Computed values

crystal  symmetry  case  theory  remark  result  observed
Al4InLa5  No. 123  -  r2SCAN  -  5p-projected electron count per In site in the occupied bands 1.9; In 5p-band center vs. E_F (occupied states) -1.45 eV; 3p-projected electron count per Al site in the occupied bands 1.9; Al 3p-band center vs. E_F (occupied states) -1.50 eV  -
KAuSn3  I4mm  -  r2SCAN  -  interband contribution to ε_2 at 3 eV 17; interband contribution to ε_2 at 5 eV 4.5  -
GaIn2Ba5  No. 55  -  r2SCAN  -  Ba-5d N(E_F) per eV per Ba atom 0.55; In-5s N(E_F) per eV per In atom 0.030; In-5p N(E_F) per eV per In atom 0.88; Ga-4s N(E_F) per eV per Ga atom 0.013; Ga-4p N(E_F) per eV per Ga atom 0.85  -
Be2Na4K2O5  No. 136  valence-band holes  HSE06 with spin–orbit coupling  The holes are so heavy that they may hop rather than move in bands, which the calculation assumes  thermopower at 300 K for a doping level of 1e+18 cm⁻³ 806 μV K⁻¹; thermopower at 300 K for a doping level of 1e+19 cm⁻³ 607 μV K⁻¹; thermopower at 300 K for a doping level of 1e+20 cm⁻³ 408 μV K⁻¹; thermopower at 300 K for a doping level of 1e+21 cm⁻³ 205 μV K⁻¹  -
Pt3Pd2Co2  No. 44  -  PET-OMat-S (machine-learned potential)  -  G_H 72.27 GPa; E_Hill 191.8 GPa; Poisson's ratio ν_H in the Hill approximation 0.327; isotropic aggregate V_P 4.309 km/s; transverse wave speed c_T in a polycrystalline solid 2.186 km/s; elastic Debye temperature θ_D 300.1 K  -
InPtCoSc  No. 216  -  r2SCAN  -  free-carrier plasma energy without interband screening 4.09 eV; first (lowest) plasmon energy 13.39 eV; solar absorptivity of the opaque material 47 %; light transmittance τ_v of a 10 nm layer 27 %; average interband contribution to Im(ε) in the 800–2500 nm range 21  -
InNi2Lu2  No. 65  -  r2SCAN  -  small-sphere absorption in water over the 400–700 nm range 20 μm²/μm³; small-sphere absorption in water over the 700–1350 nm range 5.8 μm²/μm³  -
Zr2PTe  No. 160  -  r2SCAN  -  interband contribution to ε_2 at 3 eV 11; interband contribution to ε_2 at 5 eV 10  -
UAcCeS6  No. 163  -  r2SCAN+rVV10  -  average Bader volume per Ce atom 18.5 Å³; average Bader volume per Ac atom 26.2 Å³; average Bader volume per U atom 18.3 Å³; average Bader volume per S atom 32.4 Å³  -
Fe2Ti3V(PO4)6  P1  -  r2SCAN+U  -  3d-projected electron count per Fe site in the occupied bands 6.1; centroid of the occupied Fe 3d PDOS (E_VBM = 0) -4.72 eV; 3d-projected electron count per Ti site in the occupied bands 1.9; centroid of the occupied Ti 3d PDOS (E_VBM = 0) -5.70 eV; 3d-projected electron count per V site in the occupied bands 3.0; centroid of the occupied V 3d PDOS (E_VBM = 0) -3.17 eV  -
AcNiSn  P21/c  -  r2SCAN  -  calculated band gap 0.00 eV  -
4H-SiC  -  complex of vanadium incorporated on the Si sublattice and Ge incorporated on the Si sublattice  HSE06  -  E_b for E_F at the VBM (isolated defects minus complex) 0.02 eV; E_b for E_F at midgap (isolated defects minus complex) 0.01 eV; E_b for E_F at the CBM (isolated defects minus complex) -0.03 eV; E_b for neutral defects (isolated defects minus complex) 0.01 eV  -
PbSbO2At  Cmcm  -  r2SCAN shifted to the HSE06 gap with spin–orbit coupling  -  static index of refraction (electronic only) 2.74; high-frequency dielectric constant 7.52; refractive index at a wavelength of 589 nm 3.18; Δn(λ → ∞) 0.219; birefringence Δn at 589 nm 0.366; threshold energy for direct absorption of 1 per micrometer 1.87 eV  -
CrAuO2  No. 166  -  r2SCAN+U  -  magnitude of C_Q(O) 3.40 MHz; O NQR frequency ν_NQR (highest line) 1.02 MHz  -
CoZn2TeO6  No. 146  -  r2SCAN+U  -  shear modulus G 46 GPa; elastic modulus (E) 127 GPa  -
magnesite (MgCO3)  -  -  r2SCAN  -  volume per atom 9.3 Å^3/atom  volume = 9.32 Å³/atom (diffraction)
Al2Ag3Yb  No. 65  -  r2SCAN  -  spectral position of the reflectivity minimum 480 nm; R at the reflectance dip 49 %  -
Na3InO3  P21/c  -  r2SCAN  -  ΔE_f -1.60 eV per atom  -
Y4N3  No. 139  -  r2SCAN  -  CIELAB lightness 53; CIE 1976 a* coordinate 11; CIELAB b* -10; C* (CIELAB color) 15  -
Fe5Si2B  I4/mcm  (100) surface, ending in Fe over Si  r2SCAN  -  site-projected magnetic moment of the outermost Fe atoms 2.57 μ_B  -
Cu4HfMg  No. 216  -  r2SCAN  -  lowest optical phonon frequency at Γ (imaginary shown as negative) 113.7 1/cm  -
Ga3Zn4PdLa2  No. 115  neutral Zn self-interstitial, cell size N_atoms = 30  r2SCAN+SOC  -  density of states within about 0.4 eV of the Fermi energy 0.392 states/eV per atom  -
V3Na2O7  No. 147  -  r2SCAN+U shifted to the HSE06 gap  -  static index of refraction (electronic only) 1.87; high-frequency dielectric constant 3.49; refractive index at a wavelength of 589 nm 1.91; Δn(λ → ∞) 0.083; birefringence Δn at 589 nm 0.084; Abbe value 26  -
Hf4SnC2As  P-6m2  -  PBEsol  -  density of states within about 0.2 eV of the Fermi energy 0.255 states/eV per atom; G_H 106.7 GPa; E_Hill 262.6 GPa; stiffness matrix element C11 284.0 GPa; stiffness matrix element C12 84.10 GPa; stiffness matrix element C13 107.1 GPa  -
Mo2NbGe6  No. 21  -  r2SCAN  -  worst-axis resistivity scaling figure of merit ρ_0 × λ 26.8 ×10⁻¹⁶ Ω m²  -
CuNa2As  No. 63  -  r2SCAN  without LO-TO splitting  ω_max(Γ) 296 1/cm  -
C12H24MnN10O10  No. 2  -  r2SCAN+rVV10  -  Pugh ratio (K/G) 2.20; P-wave velocity V_P 4.31 km/s; v_t 2.29 km/s; mean sound velocity v_m 2.56 km/s; T_Debye 371 K; glass limit of κ_lat 1.2 W/mK  -
Nb5V2Mo5  C2/m  -  r2SCAN  -  small-sphere absorption in water over the 400–700 nm range 11 μm²/μm³; small-sphere absorption in water over the 700–1350 nm range 3.7 μm²/μm³  -
Li3SbO4  I4/mmm  -  GW (G₀W₀@r2SCAN)  -  calculated band gap 4.15 eV  -
PdRhAs  No. 129  -  r2SCAN  -  energy difference (half-Heusler minus reference structure) 84 meV per atom  -
RuV11(001)  No. 71  d_slab = 18.7 Å  HSE06  -  WF 4.97 eV  -
Fm-3m LiI(100) on I-4 ZnIn2Te4(100)  -  -  r2SCAN+rVV10 with HSE06 band edges  -  valence band offset ΔE_v (positive if lower in ZnIn2Te4) -0.337 eV; conduction band offset ΔE_c (positive if lower in ZnIn2Te4) 3.18 eV  -